DFT results

Formula  Symmetry  System  Method  Remark  Result  experiment
Pb₂CdSSe₂  Imm2, orthorhombic  -  r2SCAN+SOC  doubtful: it includes the strain energy of another functional's geometry  E_f -0.6 eV atom⁻¹  -
Y₂MgRh₄Si₃  P-4m2, tetragonal  -  r2SCAN  -  11 component of the elastic stiffness tensor in Voigt notation 187 GPa; 12 component of the elastic stiffness tensor in Voigt notation 143 GPa; 13 component of the elastic stiffness tensor in Voigt notation 125 GPa; 33 component of the elastic stiffness tensor in Voigt notation 182 GPa; 44 component of the elastic stiffness tensor in Voigt notation 48.0 GPa; 66 component of the elastic stiffness tensor in Voigt notation 73.5 GPa  -
ZrSn₂CuN  P4/mmm, tetragonal  -  r2SCAN  -  E_f 0.1 eV atom⁻¹  -
BaLa₂RuO₆  R-3, rhombohedral  -  PBEsol  -  largest on-site spin moment 1.240 Bohr magnetons  -
BeSe  P4/nmm  P substituting for Se, 1 in 16  r2SCAN+D3(BJ)  -  ΔE_sub 2.5 eV  -
MnP-type NiSi  Pnma  -  r2SCAN  -  ρa(300 K) 8.9 uOhm cm; resistivity ρb at room temperature 9.6 uOhm cm; c-axis resistivity at room temperature 9.4 uOhm cm  resistivity = 14 μΩ cm, resistivity = 20.3 μΩ cm (bulk material, depends strongly on preparation)
BaLaCoTaO₆  Cm, monoclinic  -  r2SCAN+U  -  E_f -3.1 eV atom⁻¹  -
V₃Si on a Si(110) substrate, with segregated As  -  -  r2SCAN  -  interface energy 0.69 J m⁻²  -
TaNiIr  C2/m  -  r2SCAN  -  bare conduction-electron plasma energy Ep 3.26 eV; lowest principal unscreened plasma frequency 3.03 eV; lowest-energy plasmon 17.37 eV; fraction of incident sunlight absorbed by an opaque specimen 43 %; visible light transmittance of a 10 nm film 19 %; hyperbolic window width 0.00 eV  -
K2TaNbO6  R3m  1 + 1 superlattice  PBEsol  doubtful: two programs disagree under PBEsol  electron band mass 0.47 mₑ  -
15R-SiC  R3m, rhombohedral  pressure: 5 GPa  MEAM (force field)  -  volume 10 Å^3/atom  SiC (P3m1) at ambient pressure: volume = 10.34 Å³/atom (diffraction)
RhC6N6H3  P-31m  +2.4% biaxial strain in the (0001) plane  GLLB-SC  -  mh* (harmonic average over directions) 3.601 mₑ  -
LaSiBO₅ stillwellite  P3₁, trigonal  Ge substituting for B  DD-RSH-CAM  -  (1+/1-) level relative to the valence band maximum 5.27 eV; (1+/1-) level's depth below the conduction band minimum 3.90 eV  -
BaAgPb₂F₈  P-1, triclinic  -  HSE06  -  calculated band gap 2.5 eV  -
Cs₂SiSe₄  C2/m, monoclinic  -  r2SCAN+rVV10 and r2SCAN  -  Frohlich constant for electrons 4.81; stabilisation energy of the electron polaron 74 meV; mean polar LO phonon energy 14 meV  -
Cu₃(SeO₃)₂Cl₂  C2/m, monoclinic  -  r2SCAN+U+rVV10  -  per-atom electron population of the occupied O(2p) states 4.9; band center ε_2p − E_VBM of occupied O states -3.41 eV  -